* trigonal intermetallic Pd₂PtAl₆ (P3m1, #156): r²SCAN modulus of rigidity (G) 53 GPa, elastic modulus (E) 138 GPa
* rhombohedral intermetallic Mg₆PdPt (R3̄m, #166): r²SCAN modulus of rigidity (G) 28.9 GPa, elastic modulus (E) 76.8 GPa, Poisson's ratio σ 0.33, D_calc 5.26 g/cm^3, bulk modulus 74.8 GPa, universal anisotropy index A^U 5.9
* Hf2GeSi3 (C2221): r²SCAN modulus of rigidity (G) 104 GPa, elastic modulus (E) 248 GPa
* orthorhombic La₃Mg₂Pd₂Si₄ (lanthanum magnesium palladium silicide) (Immm, #71): r²SCAN modulus of rigidity (G) 44.1 GPa, elastic modulus (E) 113 GPa, Poisson's ratio σ 0.28, D_calc 5.41 g/cm^3, bulk modulus 84.0 GPa, universal anisotropy index A^U 0.05
* tetragonal intermetallic Pd₂Cu₅Be₅ (P4/nmm, #129): GGA-PBEsol modulus of rigidity (G) 59 GPa, elastic modulus (E) 158 GPa
* YCo2SiP (I4mm): r²SCAN modulus of rigidity (G) 103 GPa, elastic modulus (E) 254 GPa, Poisson's ratio σ 0.23, D_calc 6.25 g/cm^3, bulk modulus 154 GPa, universal anisotropy index A^U 0.14
* Ba3Ir2O7 (I4/mmm): r²SCAN modulus of rigidity (G) 63 GPa, elastic modulus (E) 164 GPa
* rocksalt TiC: r²SCAN modulus of rigidity (G) 193 GPa, elastic modulus (E) 466 GPa [measured: shear modulus = 186 GPa (single crystal, 298 K, carbon-deficient, C/Ti 0.91), Young's modulus = 451 GPa (NaCl type, 298 K)]
* orthorhombic intermetallic YPtIn₂ (Cmcm, #63): r²SCAN modulus of rigidity (G) 43.4 GPa, elastic modulus (E) 114 GPa, Poisson's ratio σ 0.31, D_calc 9.70 g/cm^3, bulk modulus 99.7 GPa, universal anisotropy index A^U 1.3
* Lu2NiMnO6 (P21/c): r2SCAN+U modulus of rigidity (G) 95.6 GPa, elastic modulus (E) 248 GPa, Poisson's ratio σ 0.30, D_calc 8.83 g/cm^3, bulk modulus 200 GPa, universal anisotropy index A^U 0.13
* Th2S3-type Ti₂O₃: r2SCAN+U modulus of rigidity (G) 137 GPa, elastic modulus (E) 338 GPa, Poisson's ratio σ 0.23, D_calc 5.17 g/cm^3, bulk modulus 208 GPa, universal anisotropy index A^U 0.14 [measured: bulk modulus = 296 GPa (powder, synchrotron X-ray diffraction in a diamond anvil cell); Ti2O3 (R-3c): shear modulus = 94.5 GPa; Ti2O3 (trigonal, R-3c): density = 4.6 g/cm³; Ti2O3 (α-Al2O3 type, R-3c): Poisson's ratio = 0.303 (300 K, Hill average of single-crystal constants, ultrasonic pulse)]
* tetragonal SmSF (P4/nmm, #129): r²SCAN modulus of rigidity (G) 58.4 GPa, elastic modulus (E) 149 GPa, Poisson's ratio σ 0.28, D_calc 6.47 g/cm^3, bulk modulus 112 GPa, universal anisotropy index A^U 0.12 [measured: density = 6.49 g/cm³ (tetragonal PbFCl type, X-ray density)]
* trigonal YMgCuP₂ (yttrium magnesium copper phosphide) (P3m1, #156): r²SCAN modulus of rigidity (G) 50.0 GPa, elastic modulus (E) 123 GPa, Poisson's ratio σ 0.23, D_calc 4.19 g/cm^3, bulk modulus 72.0 GPa, universal anisotropy index A^U 0.61
* Y2CSb (P63/mmc): r²SCAN modulus of rigidity (G) 46.7 GPa, elastic modulus (E) 120 GPa, Poisson's ratio σ 0.28, D_calc 5.84 g/cm^3, bulk modulus 89.7 GPa, universal anisotropy index A^U 0.17
* orthorhombic intermetallic Er₂Au (Pnma, #62): r²SCAN modulus of rigidity (G) 27.3 GPa, elastic modulus (E) 72.8 GPa, Poisson's ratio σ 0.33, D_calc 11.7 g/cm^3, bulk modulus 71.7 GPa, universal anisotropy index A^U 0.76
* tetragonal WRh₆Sb (tungsten rhodium antimonide) (P4/mmm, #123): r²SCAN modulus of rigidity (G) 133 GPa, elastic modulus (E) 340 GPa, Poisson's ratio σ 0.28, D_calc 13.1 g/cm^3, bulk modulus 254 GPa, universal anisotropy index A^U 0.15
* tetragonal HfPd₅Si (hafnium palladium silicide) (P4/mmm, #123): r²SCAN modulus of rigidity (G) 70.5 GPa, elastic modulus (E) 188 GPa, Poisson's ratio σ 0.33, D_calc 11.3 g/cm^3, bulk modulus 189 GPa, universal anisotropy index A^U 0.31
* cubic perovskite BaRuO₃: r²SCAN modulus of rigidity (G) 100 GPa, elastic modulus (E) 252 GPa, Poisson's ratio σ 0.26, D_calc 7.35 g/cm^3, bulk modulus 176 GPa, universal anisotropy index A^U 0.02
* monoclinic K₂Te₂O₅ (P2₁/c, #14): r²SCAN modulus of rigidity (G) 17 GPa, elastic modulus (E) 44 GPa
* tetragonal Y₂Ti₂O₅S₂ (I4/mmm, #139): r²SCAN modulus of rigidity (G) 67 GPa, elastic modulus (E) 175 GPa
* triclinic Ti₄O₇ (titanium oxide) (P1, #1): r2SCAN+U modulus of rigidity (G) 83 GPa, elastic modulus (E) 218 GPa
* monoclinic ScMn₂Si (scandium manganese silicide) (C2, #5): r²SCAN modulus of rigidity (G) 75 GPa, elastic modulus (E) 175 GPa
* triclinic RbSb₂(PO₄)(SO₄)₂ (P1̄, #2): r²SCAN modulus of rigidity (G) 16.5 GPa, elastic modulus (E) 41.5 GPa, Poisson's ratio σ 0.26, D_calc 3.86 g/cm^3, bulk modulus 26.4 GPa, universal anisotropy index A^U 1.4
* SiO2 (C2221): r²SCAN modulus of rigidity (G) 27.8 GPa, elastic modulus (E) 57.4 GPa, Poisson's ratio σ 0.03, D_calc 2.24 g/cm^3, bulk modulus 18.6 GPa, universal anisotropy index A^U 1.2 [measured: density = 2.26 g/cm³ (α-tridymite); SiO2 (amorphous): Poisson's ratio = 0.17; SiO2 (amorphous, fused quartz): bulk modulus = 36.4 GPa (ultrasonic); SiO2 (amorphous, fused silica): Young's modulus = 72 GPa (fibre); SiO2 (amorphous, vitreous): shear modulus = 31 GPa (298 K)]